Task: estimate the HSE result for K2Cu3RuF12 (C2).
Answer: calculated minimum direct band gap 2.57 eV

Q: What does r²SCAN give for WRuIr2 (Cmcm)?
A: The worst-axis resistivity scaling figure of merit ρ0 × λ is 14.6 ×10⁻¹⁶ Ω m².

Task: estimate the r2SCAN+rVV10 result for monoclinic Ta2Te3 (20-1) on a 4H SiC (11-20) substrate.
Answer: minimum distance across the interface d_min 2.79 Å and interface dipole (ID) -0.40 eV

Q: What does LDA give for SiGe (P63mc)?
A: The cell volume per atom is 20.6 Å³/atom.

Task: estimate the r²SCAN result for MnPd3Ga (C2/c).
Answer: ΔHf -0.55 eV per atom

Task: estimate the r2SCAN + spin-orbit coupling result for Ag2AuPS4 (Fmm2).
Answer: Seebeck coefficient S (undoped, DOS scattering, 900 K) -760 μV/K

Q: What does r²SCAN give for AgBO2 (I-42d)?
A: The ΔHf is -1.55 eV per atom.

Task: estimate the r2SCAN+rVV10 result for HfTeSe4 (P2/m).
Answer: elastic constant C11 30.7 GPa, elastic constant C12 11.4 GPa, elastic constant C13 11.7 GPa, elastic constant C22 107 GPa, elastic constant C23 24.0 GPa and elastic constant C33 112 GPa

Q: What does GGA-PBEsol give for GdSeO3Cl (Pnma)?
A: The length of lattice vector a is 7.224 Å, the lattice constant b is 7.018 Å, the unit-cell edge length c is 8.861 Å, the calculated density is 4.726 g/cm³, the average nearest-neighbor distance is 1.968 Å and the shortest interatomic distance is 1.684 Å.

Task: estimate the r²SCAN result for Ca2CdAs2 (Cmc21).
Answer: temperature derivative of the valence band maximum energy at 300 K without thermal expansion 0.07 meV/K, zero-point shift ΔE_VBM without lattice expansion 22 meV and electron–phonon renormalisation of the valence band maximum at 300 K with fixed lattice parameters 36 meV

Task: estimate the r²SCAN result for Ba2Mg16Zn (R3m).
Answer: bulk modulus 33 GPa

Q: What does r2SCAN+rVV10 with HSE06 band edges give for Sm on Ba's site in Ba4TiSb4 (P42/nmc) (in the growth that favours it most)?
A: The formation energy (EF = Eg/2) is 0.86 eV.

Q: What does r2SCAN+rVV10 give for the 121Sb nuclear gamma resonance (NGR) spectrum of SbSAt (Pnma)?
A: The Sb Mössbauer isomer shift with respect to InSb is -6.13 mm/s, the Mössbauer quadrupole coupling of antimony is 7.96 mm/s, the antimony electric field gradient (Vzz) is -18.2 ×10²¹ V/m² and the ηQ(Sb) is 0.03.

Q: What does r²SCAN give for Li2Ba3Si2 (Pbcm)?
A: The ΔHf is -0.36 eV per atom.

Task: estimate the HSE06+D3(BJ) result for C28H32CdO9 (C2).
Answer: calculated minimum vertical band gap 3.771 eV

Task: estimate the r2SCAN+rVV10 result for CsAg3Se2 (C2/m).
Answer: electron effective mass m* 0.21 m₀

Q: What does HSE give for Cs3ZnF5 (I4/mcm)?
A: The calculated minimum direct band gap is 6.48 eV.

Task: estimate the r2SCAN+U result for Ba3CrSb2O9 (P-3m1).
Answer: number of 5p electrons per antimony atom in filled states 1.1, EF-referenced center of mass of the occupied Sb 5p partial DOS -6.95 eV, number of 2p electrons per oxygen atom in filled states 5.1 and EF-referenced center of mass of the occupied O 2p partial DOS -4.45 eV

Q: What does vdW-DF2 give for GaGe (F-43m) (in the unit cell of SnGe)?
A: The DOS near EF (about ±0.2 eV) is 0.901 states/eV per atom, the Fermi velocity averaged over the Fermi surface is 5.059 10⁵ m/s, the G_VRH is 7.95 GPa, the elastic stiffness c44 is 12.24 GPa, the polycrystalline shear wave velocity is 1.510 km/s and the Debye temperature from elastic wave velocities is 154.4 K.

Task: estimate the r2SCAN+rVV10 result for C16H13ClN2S (P-1).
Answer: average Bader volume of C 9.4 Å^3, average Bader volume of H 6.6 Å^3, average Bader volume of N 19.2 Å^3, average Bader volume of S 25.4 Å^3 and average Bader volume of Cl 30.5 Å^3

Task: estimate the LDA result for a (001) slab of Ni3P (Cmcm) (d_slab = 16.4 Å) (remark: doubtful: it includes the strain energy of another functional's geometry).
Answer: surface energy γ 2.41 J/m²

Q: What does r²SCAN give for NbO2 (I41/amd)?
A: The bulk modulus is 200 GPa.
Experimentally, NbO2 (phase not stated) has a bulk modulus of 236 GPa (298 K, adiabatic).

Q: What does vdW-DF3-opt2 give for Ta2CBi2S2 (R-3m)?
A: The magnetic moment is 0.00 μB/atom.

Task: estimate the r2SCAN + spin-orbit coupling result for Ca3GaN3 (P63/m) (remark: The undoped crystal's own electrons and holes change the coefficient by 10 μV/K or more up to 10¹⁸ per cm³ at 900 K, and the second set's often at heavier doping and lower temperature too. Those values hang on the gap, and on giving electrons and holes the same relaxation time. r2SCAN usually makes a gap too narrow. HSE06 gives these bands a gap of 1.86 eV).
Answer: ni(900 K) 4e+16 cm^-3

Q: What does r2SCAN+U+rVV10 give for the (10-11) surface of Rb3W2Cl9 (P63/mmc) (ending in Cl over Rb)?
A: The surface energy γ is 0.25 J/m².

Task: estimate the r²SCAN result for CaF2 (Fm-3m) (remark: without LO-TO splitting).
Answer: highest Γ-point phonon frequency 328 cm^-1
In the lab, it shows a highest zone-centre phonon of 320 cm⁻¹ (fluorite, Raman spectroscopy).

Q: What does r²SCAN give for ScAgAu4 (C2/m)?
A: The reflectance at a wavelength of 450 nm is 39 %, the reflectance at a wavelength of 550 nm is 46 %, the reflectance at a wavelength of 633 nm is 54 % and the reflectance at a wavelength of 650 nm is 56 %.

Task: estimate the r²SCAN result for ScMnRhPt (F-43m).
Answer: calculated density 10.5 g/cm³

Q: What does r²SCAN give for double perovskite Sr2AlTaO6 (Fm-3m) (biaxial ε∥ = +1%, (110) plane)?
A: The static dielectric constant ε0 is 25.2.
When unstrained Sr(Al0.5Ta0.5)O3 (cubic, Fm-3m) is measured, the static permittivity is 11.78 (ordered).

Task: estimate the PET-OMat-S+D3(BJ) (machine-learned potential) result for a 2D slab of 2H-MoSSe (P63mc) (3-layer slab).
Answer: cleaving energy 0.57 J/m²

Q: What does r²SCAN give for KIn3S5 (C2/m)?
A: The hull distance is 0.0 meV/atom, the atomisation energy per atom is 3.48 eV per atom and the calculated density is 4.15 g/cm³.

Q: What does r2SCAN+D3(BJ) give for Sb2Se2Te (R3m)?
A: The calculated max. energy gap near EF is 0.538 eV and the calculated occupied-unoccupied gap is 0.538 eV.